First-principles data

Task: estimate the r2SCAN result for NaLuS2 (R-3m) (+1.5% biaxial strain in the (0001) plane).
Answer: cell length a 3.944 Å, lattice parameter c 19.64 Å, density ρ 4.937 g/cm3, average nearest-neighbor distance 2.756 Å, min. S–1NN distance 2.705 Å and distance from sulfur to the furthest atom in its first coordination sphere 2.909 Å
Measurements on unstrained NaLuS2 (R-3m) find a = 3.891 Å (X-ray diffraction).

Task: estimate the r2SCAN result for the neutral v_N defect in Ti4VN4 (I4/m).
Answer: total magnetic moment change ΔM upon vacancy formation -0.17 μB

Q: What does r2SCAN give for Mn2WSe4 (P1)?
A: The shear modulus μ is 21.2 GPa, the elastic modulus (E) is 52.8 GPa, the lateral contraction ratio ν is 0.24, the density ρ is 6.59 g/cm3, the hydrostatic bulk modulus is 34.1 GPa and the universal anisotropy index A^U is 1.4.

Task: estimate the HSE06 + spin-orbit coupling result for the In0.3125Ga0.6875As0.375Sb0.625/In0.5Ga0.5As0.3125Sb0.6875 heterojunction grown on InAs0.75Sb0.25(001).
Answer: CBO (In0.5Ga0.5As0.3125Sb0.6875 − In0.3125Ga0.6875As0.375Sb0.625) 0.055 eV, VBO (In0.3125Ga0.6875As0.375Sb0.625 − In0.5Ga0.5As0.3125Sb0.6875) 0.001 eV, computed band gap of In0.3125Ga0.6875As0.375Sb0.625 0.126 eV and computed band gap of In0.5Ga0.5As0.3125Sb0.6875 0.182 eV

Task: estimate the r2SCAN result for Heusler ErAg2In.
Answer: E_f -0.41 eV atom⁻¹

Q: What does r2SCAN give for La3SbN2 (Pmmn) (at 300 K)?
A: The frequency ω at which the normalized cumulative κL reaches 50% is 60 cm-1 and the frequency ω at which the normalized cumulative κL reaches 90% is 159 cm-1.

Task: estimate the r2SCAN result for Au3Ti6N4 (P-31m) (no spin).
Answer: volume 12.6 Å³ per atom

Q: What does r2SCAN give for Ca2Bi2O2S3 (C2/m)?
A: The √⟨u²⟩ per Cartesian component for Ca at 298 K is 0.097 Å, the √⟨u²⟩ per Cartesian component for Bi at 298 K is 0.093 Å, the √⟨u²⟩ per Cartesian component for O at 298 K is 0.097 Å and the √⟨u²⟩ per Cartesian component for S at 298 K is 0.124 Å.